Computed values

According to r2SCAN+U shifted to the HSE06 gap, RaMn2O(PO4)2 [C2] has a static index of refraction (electronic only) of 1.80, an electronic dielectric constant of 3.23, a 589 nm refractive index of 1.84, an optical birefringence (λ → ∞) of 0.088, a birefringence at 589 nm of 0.098 and a reciprocal dispersive power of 23.

At the r2SCAN + spin-orbit coupling level, CrFe14Zn [Cmmm] shows a magnetocrystalline anisotropy K of 0.40 MJ/m³, a magneto-crystalline anisotropy energy E_MCA of 0.032 meV per magnetic atom, an anisotropy field of 0.49 T, a magnetic hardness parameter of 0.35, a theoretical maximum energy product of 606 kJ/m³ and a spin magnetisation of 2.05 T.

At the r²SCAN level, Ca2Au5Ga4 [Fmmm] shows a bare plasma frequency ω_pl of 4.41 eV, a Fermi-surface rms average of v_F of 6.70 ×10⁵ m/s, a ρλ of 18.1 ×10⁻¹⁶ Ω m², a ħω_p,min of 3.80 eV, a highest plasma frequency ω_p in any direction of 5.10 eV and a ρλ product along the best axis of 14.5 ×10⁻¹⁶ Ω m².

At the r²SCAN level, double perovskite CaBa₂TeO₆ shows a position of the strongest Raman peak of 745 cm⁻¹, an area percentage of the strongest Raman peak of 53, a Raman scattering efficiency S of the strongest mode of 140 ×10⁻⁹ per cm per sr, a differential Raman cross section per unit volume summed over all lines of 270 ×10⁻⁹ per cm per sr and an average electronic dielectric constant of 3.68.

According to r2SCAN with HSE06 band edges, F replacing O in ZrHfCa₂O₆ [P2₁/c, monoclinic] (atomic position 4e: 0.35, 0.04, 0.25) (remark: further charges may be stable) has a photoluminescence linewidth at room temperature for recombination of a valence-band hole with the defect in charge state 0 of 0.71 eV.

According to MACE-MPA-0+D3(BJ) (machine-learned potential), MgGeN₂O₈ [C2/m, monoclinic] (remark: doubtful: it relaxed to a cell whose proportions differ from the given one's by over 8%) has a lowest q = 0 optical phonon frequency ν_opt (minus sign if imaginary) of -458.9 cm⁻¹.

At the r2SCAN+U+rVV10 level, Li4MnBr6F [F-43m] shows a bare plasma frequency ω_pl of 0.95 eV, a Fermi-surface rms average of v_F of 1.48 ×10⁵ m/s, a ρλ of 97.7 ×10⁻¹⁶ Ω m² and a charge-current spin polarization P_j of 100 %.

At the HSE level, Sm replacing Ca in Nb₂Ca₄O₉ [P2₁/c, monoclinic] (atomic position 4e: 0.29, 0.5, 0.77) (remark: further charges may be stable; 4f levels left out) shows a transition level ε(+/0) measured from the VBM of 4.54 eV and a transition level ε(+/0) measured down from the CBM of 0.40 eV.

At the GGA-PBEsol level, L10 FeNi [P4/mmm, tetragonal] (remark: not the ground state) shows a near-Fermi-level density of states (DOS, window half-width ≈ 0.4 eV) of 1.260 states/eV per atom and a largest local spin magnetic moment μ_spin of 2.343 μ_B. Experiment gives Fe0.5Ni0.5 (alloy, Fm-3m) an ordered moment of 2.54 μB (single crystal, for Fe, 300 K, disordered, neutron scattering).

At the r2SCAN+U level, beta-cobalt pyroarsenate [C2/m, monoclinic] shows an E(VB) − E(VB−1) in the spin channel of the valence-band maximum of 0.00 eV.

At the r²SCAN level, SnPdRhHf [F4̄3m, cubic] (in the HfRhNiSn lattice) shows a lowest q = 0 optical phonon frequency ν_opt (minus sign if imaginary) of 95.19 cm⁻¹.

At the r²SCAN level, ZnNiTi₂ [P4/mmm, tetragonal] shows a size of the Ni NMR quadrupolar coupling C_Q of 0.490 MHz, a highest ν_NQR(Ni) of 0.245 MHz and an EFG V_zz (Zn) of -0.02 ×10²¹ V/m².

According to r2SCAN+rVV10, PdCs₂At₆ [Fm3̄m, cubic] has an EFG V_zz (Cs) of 0.00 ×10²¹ V/m², an EFG V_zz (Pd) of 0.00 ×10²¹ V/m², an EFG V_zz (At) of 156 ×10²¹ V/m² and a η of the EFG at At of 0.00.

At the r²SCAN level, NaCsSeO₄ [P6₃, hexagonal] shows a distance between the nearest selenium and oxygen atoms of 1.65 Å, a distance between the nearest sodium and oxygen atoms of 2.23 Å and a distance between the nearest cesium and oxygen atoms of 3.18 Å.

At the r2SCAN+rVV10 level, PaFr₂Cl₆ [P3̄m1, trigonal] shows an E_hull of 0.0 meV per atom, a theoretical density of 4.95 g/cm3 and a heat of formation with spin-orbit effects included of -2.407 eV per atom.

According to DFT-LDA, TiNiSi-type CoMnGe (+3.38% [100]/[001] shear strain) has a net magnetization of 1.10 μ_B/atom. In experiments on unstrained CoMnGe (orthorhombic TiNiSi-type, Pnma), the saturation moment per atom is 1.287 μB (literature measurement).